Computed values

1. P4/nmm BaHCl(001) on R-3m Bi2Te3(0001): r2SCAN+rVV10 interface separation energy 0.206 J/m², smallest cross-interface atomic separation 3.44 angstrom, interface dipole Δ 0.320 eV
2. SrCo2Al5 (Immm): r2SCAN bulk modulus K 63 GPa
3. Sn2S2SeTe (P3m1): rVV10 lowest optical phonon frequency at Γ (imaginary shown as negative) 23.83 cm^-1
4. Tl₄Zr₆CCl₁₈ (C2/m, #12): r2SCAN+rVV10 average Bader volume of Tl 31.3 Å3, average Bader volume of Zr 12.8 Å3, average Bader volume of C 15.5 Å3, average Bader volume of Cl 29.2 Å3
5. BaMn(PO4)F2 (P21/c): r2SCAN+U shifted to the HSE06 gap long-wavelength refractive index 1.73, high-frequency dielectric constant ε∞ 2.99, n at 589 nm 1.76, Δn (long-wavelength limit) 0.152, 589 nm birefringence 0.181, Abbe number Vd 30
6. SrAuSbSe3 (P21/m): r2SCAN+rVV10 per-atom electron population of the occupied Au(5d) states 9.6, normalized first moment of the occupied Au 5d projected density of states about EF -4.49 eV, per-atom electron population of the occupied Sb(5s) states 1.9, normalized first moment of the occupied Sb 5s projected density of states about EF -9.02 eV, per-atom electron population of the occupied Sb(5p) states 2.5, per-atom electron population of the occupied Se(4p) states 4.8
7. Y₅SbTe₅ (C2/m, #12): HSE06 computed Eg (with SOC) 0.00 eV
8. Ca3Y2NpN6 (C2/m): r2SCAN magnitude of the spin contribution to the neptunium magnetic moment in the presence of SOC 1.07 μB
9. rock-salt calcium oxide (Fm3̄m, #225): r2SCAN average volume per atom 13.8 A^3/atom [experimental value: volume 13.92 Å³/atom (298 K, diffraction)]
10. gadolinium (R3̄m, #166): r2SCAN dNN(Gd–Gd) 3.61 angstrom
11. spinel magnesium chromite, 600 K: r2SCAN+U lattice thermal conductivity κL 24 W m-1 K-1, lattice thermal conductivity κl in the absence of isotopic disorder 24 W m-1 K-1, lattice thermal conductivity including grain-boundary scattering (100 nm grains) 13 W m-1 K-1, phonon thermal diffusivity Dph 6.6 mm²/s, ρc_v 3.63 MJ/(m³ K), heat-capacity-weighted anharmonic phonon linewidth as a percentage of frequency 1.1
12. Mg₃Pd₂Ag₃ (P6̄2m, #189): SevenNet-0 (machine-learned potential) elastic tensor component C44 21.92 GPa, VRH Poisson's ratio 0.358, longitudinal sound velocity vl (polycrystalline) 3.892 km/s, shear sound speed (polycrystalline) 1.830 km/s, Debye temperature ΘD from the average sound velocity 234.4 K